crystal  symmetry  system  method  calculated band gap [eV]  expt.
tetragonal Ca₄Ag₃AuPb₈  I-42m  -  HISS  0.00  -
tetragonal Hf₆MoWCo₄  I4/mmm  -  vdW-DF-C09  0.00  -
CsAlGeSe3  Cmcm  -  HSE06  1.29  -
cubic Rb₂ZrI₆  Fm-3m  -  LDA (VWN)  1.66  -
orthorhombic Mg₂PSe  Cmmm  -  HSE06  1.93  -
monoclinic La₂TcO₆  P2₁/c  -  r²SCAN  0.11  -
RbCu2VS4  Ama2  +2.25% shear strain between [100] and [010]  GLLB-SC  1.97  unstrained RbCu2VS4 (Ama2): band gap = 1.45 eV (optical measurement)
tetragonal CuMnTe₂  P-4m2  -  HSE06  0.00  -